First-principles data

tetragonal FeTiWO6 in P4_2nm was studied in HSE06, where its ion-clamped dielectric constant equals 6.19, its refractive index n equals 2.49, its Δn equals 0.186, its optical reflectivity at photon energies below E_g equals 0.182 and its electronic part of the polarisability (α_el) equals 14.9 Å³ per formula unit. γ-tantalum oxynitride was studied in HSE06, where its ion-clamped dielectric constant equals 6.14, its refractive index n equals 2.48, its Δn equals 0.212, its optical reflectivity at photon energies below E_g equals 0.181 and its electronic part of the polarisability (α_el) equals 6.08 Å³ per formula unit. Within HSE06, SrCuInS3 in P21/m is found to have an ion-clamped dielectric constant of 5.93, a refractive index n of 2.44, a Δn of 0.267, an optical reflectivity at photon energies below E_g of 0.175 and an electronic part of the polarisability (α_el) of 19.4 Å³ per formula unit. monoclinic MgGa6Al5Nb3O24 in Cm was studied in r2SCAN, where its ion-clamped dielectric constant equals 4.10, its wavenumber of the softest optical phonon equals 73 1/cm, its highest zone-centre phonon wavenumber with the longitudinal-optical (LO) correction equals 886 1/cm, its greatest of the three principal refractive indices equals 2.25 and its largest principal value of Z*(Nb) equals 11.97 e. Within r2SCAN and HSE06, LiLa2OsO6 in P21/c is found to have an ion-clamped dielectric constant of 4.75, an ionic dielectric constant of 18.2, a refractive index n of 2.18, a Δn of 0.041, an optical reflectivity at photon energies below E_g of 0.138 and an electronic part of the polarisability (α_el) of 16.5 Å³ per formula unit. orthorhombic Rb3ZnBr5 in Pnma was studied in r2SCAN and r2SCAN+rVV10, where its ion-clamped dielectric constant equals 2.80, its ionic dielectric constant equals 3.25, its refractive index n equals 1.67, its Δn equals 0.011, its optical reflectivity at photon energies below E_g equals 0.064 and its electronic part of the polarisability (α_el) equals 27.6 Å³ per formula unit. In the lab, Rb3ZnBr5 (phase not stated) shows a refractive index of 1.656 (at 589 nm). pyrochroite Mn(OH)2 in P-3m1 was studied in r2SCAN+U+rVV10 and HSE06, where its ion-clamped dielectric constant equals 2.99, its ionic dielectric constant equals 5.70, its refractive index n equals 1.73, its Δn equals 0.062, its optical reflectivity at photon energies below E_g equals 0.071 and its electronic part of the polarisability (α_el) equals 4.17 Å³ per formula unit. Experiment gives it a refractive index of 1.723 (pyrochroite, at 589 nm) and a size of the birefringence of 0.04 (pyrochroite, at 589 nm). Within HSE06, tetragonal La2Pt2O5 in P4_2/m is found to have an ion-clamped dielectric constant of 5.74, a refractive index n of 2.40, a Δn of 0.181, an optical reflectivity at photon energies below E_g of 0.169 and an electronic part of the polarisability (α_el) of 18.7 Å³ per formula unit. Within r2SCAN, orthorhombic BaSrSiO4 in P2_12_12_1 is found to have an ion-clamped dielectric constant of 3.24, an ionic dielectric constant of 9.89, a refractive index n of 1.80, a Δn of 0.030, an optical reflectivity at photon energies below E_g of 0.082 and an electronic part of the polarisability (α_el) of 10.6 Å³ per formula unit. monoclinic PbP7 in P2_1/c was studied in HSE06, where its ion-clamped dielectric constant equals 11.0, its refractive index n equals 3.32, its Δn equals 0.174, its optical reflectivity at photon energies below E_g equals 0.289 and its electronic part of the polarisability (α_el) equals 33.1 Å³ per formula unit. orthorhombic Rb2ZnH4 in Pnma was studied in HSE06, where its ion-clamped dielectric constant equals 2.87, its refractive index n equals 1.69, its Δn equals 0.004, its optical reflectivity at photon energies below E_g equals 0.066 and its electronic part of the polarisability (α_el) equals 11.8 Å³ per formula unit. Within HSE06, trigonal magnesium tantalate in P321 is found to have an ion-clamped dielectric constant of 4.48, a refractive index n of 2.12, a Δn of 0.105, an optical reflectivity at photon energies below E_g of 0.128 and an electronic part of the polarisability (α_el) of 12.7 Å³ per formula unit. In the lab, MgTa2O6 (P42/mnm) shows a refractive index of 2.18 (along c, direct focusing in a polarizing microscope). tetragonal Ag3Mg2F7 in I4/mmm was studied in r2SCAN, where its ion-clamped dielectric constant equals 2.72, its ionic dielectric constant equals 13.5, its refractive index n equals 1.65, its Δn equals 0.016, its optical reflectivity at photon energies below E_g equals 0.060 and its electronic part of the polarisability (α_el) equals 13.2 Å³ per formula unit. Within r2SCAN, orthorhombic Ba2Cu2O5 in Pna2_1 is found to have an ion-clamped dielectric constant of 5.14, an ionic dielectric constant of 6.20, a refractive index n of 2.27, a Δn of 0.649, an optical reflectivity at photon energies below E_g of 0.150 and an electronic part of the polarisability (α_el) of 21.0 Å³ per formula unit. orthorhombic Li2PdO2 in Immm was studied in r2SCAN, where its ion-clamped dielectric constant equals 4.89, its ionic dielectric constant equals 5.57, its refractive index n equals 2.21, its Δn equals 0.417, its optical reflectivity at photon energies below E_g equals 0.142 and its electronic part of the polarisability (α_el) equals 6.94 Å³ per formula unit. Within r2SCAN, ZnTe6O13 in R-3 is found to have an ion-clamped dielectric constant of 4.90, an ionic dielectric constant of 21.3, a refractive index n of 2.21, a Δn of 0.131, an optical reflectivity at photon energies below E_g of 0.143 and an electronic part of the polarisability (α_el) of 38.8 Å³ per formula unit. Within r2SCAN, elpasolite Cs2NaInF6 is found to have an ion-clamped dielectric constant of 2.27, an ionic dielectric constant of 4.26, a refractive index n of 1.51, a Δn of 0.000, an optical reflectivity at photon energies below E_g of 0.041 and an electronic part of the polarisability (α_el) of 12.4 Å³ per formula unit. monoclinic BaSnS2 in Pm was studied in r2SCAN and r2SCAN+rVV10, where its ion-clamped dielectric constant equals 7.74, its ionic dielectric constant equals 10.8, its refractive index n equals 2.78, its Δn equals 0.486, its optical reflectivity at photon energies below E_g equals 0.222 and its electronic part of the polarisability (α_el) equals 18.4 Å³ per formula unit. orthorhombic InWO4 in Cmmm was studied in r2SCAN+U and HSE06, where its ion-clamped dielectric constant equals 4.77, its ionic dielectric constant equals 19.6, its refractive index n equals 2.18, its Δn equals 0.285, its optical reflectivity at photon energies below E_g equals 0.138 and its electronic part of the polarisability (α_el) equals 9.66 Å³ per formula unit. monoclinic LiBeBO3 in P2_1/c was studied in PBE0, where its ion-clamped dielectric constant equals 2.67, its lowest optical phonon frequency ω_opt(Γ) equals 146 1/cm and its highest zone-centre phonon wavenumber with the longitudinal-optical (LO) correction equals 1513 1/cm. alpha-samarium(III) sulfide was studied in HSE06, where its ion-clamped dielectric constant equals 6.85, its refractive index n equals 2.62, its Δn equals 0.036, its optical reflectivity at photon energies below E_g equals 0.200 and its electronic part of the polarisability (α_el) equals 18.1 Å³ per formula unit. stannite CuZn2GaS4 was studied in r2SCAN, where its ion-clamped dielectric constant equals 6.29, its ionic dielectric constant equals 2.73, its refractive index n equals 2.51, its Δn equals 0.027, its optical reflectivity at photon energies below E_g equals 0.185 and its electronic part of the polarisability (α_el) equals 23.2 Å³ per formula unit. Within HSE06, hexagonal yttrium heptatantalate in P-6c2 is found to have an ion-clamped dielectric constant of 4.68, a refractive index n of 2.16, a Δn of 0.052, an optical reflectivity at photon energies below E_g of 0.135 and an electronic part of the polarisability (α_el) of 43.7 Å³ per formula unit. Within r2SCAN and r2SCAN+rVV10, triclinic Rb4In2S5 in P-1 is found to have an ion-clamped dielectric constant of 3.68, an ionic dielectric constant of 7.00, a refractive index n of 1.92, a Δn of 0.132, an optical reflectivity at photon energies below E_g of 0.099 and an electronic part of the polarisability (α_el) of 38.6 Å³ per formula unit. spinel zinc thiochromite in Fd-3m was studied in HSE06, where its ion-clamped dielectric constant equals 7.42, its refractive index n equals 2.72, its Δn equals 0.000, its optical reflectivity at photon energies below E_g equals 0.214 and its electronic part of the polarisability (α_el) equals 20.4 Å³ per formula unit. NaNbO2 in P63/mmc was studied in r2SCAN, where its ion-clamped dielectric constant equals 7.78, its ionic dielectric constant equals 2.88, its refractive index n equals 2.79, its Δn equals 1.345, its optical reflectivity at photon energies below E_g equals 0.223 and its electronic part of the polarisability (α_el) equals 7.21 Å³ per formula unit. Within HSE06, orthorhombic ruthenium tetracarbonyl in Ibam is found to have an ion-clamped dielectric constant of 3.47, a refractive index n of 1.86, a Δn of 0.383, an optical reflectivity at photon energies below E_g of 0.091 and an electronic part of the polarisability (α_el) of 14.6 Å³ per formula unit. Ge4SeS3 in Pm was studied in r2SCAN and r2SCAN+rVV10 (remark: has imaginary modes), where its ion-clamped dielectric constant equals 12.3, its refractive index n equals 3.51, its Δn equals 1.688, its optical reflectivity at photon energies below E_g equals 0.310, its electronic part of the polarisability (α_el) equals 35.0 Å³ per formula unit and its highest LO frequency of the IR-active modes equals 324 1/cm. SrSb2O4 in C2/m was studied in r2SCAN and r2SCAN+rVV10, where its ion-clamped dielectric constant equals 4.03, its ionic dielectric constant equals 11.8, its refractive index n equals 2.01, its Δn equals 0.227, its optical reflectivity at photon energies below E_g equals 0.112 and its electronic part of the polarisability (α_el) equals 15.1 Å³ per formula unit. rhombohedral barium nickel vanadate in R-3 was studied in HSE06, where its ion-clamped dielectric constant equals 4.05, its refractive index n equals 2.01, its Δn equals 0.052, its optical reflectivity at photon energies below E_g equals 0.113 and its electronic part of the polarisability (α_el) equals 19.8 Å³ per formula unit. YAuO3 in P21/m was studied in HSE06, where its ion-clamped dielectric constant equals 5.19, its refractive index n equals 2.28, its Δn equals 0.429, its optical reflectivity at photon energies below E_g equals 0.152 and its electronic part of the polarisability (α_el) equals 8.91 Å³ per formula unit. Within r2SCAN and r2SCAN+rVV10, orthorhombic germanium difluoride in Pnma (remark: has imaginary modes) is found to have an ion-clamped dielectric constant of 2.99, a refractive index n of 1.73, a Δn of 0.100, an optical reflectivity at photon energies below E_g of 0.071, an electronic part of the polarisability (α_el) of 4.40 Å³ per formula unit and a highest LO frequency of the IR-active modes of 618 1/cm.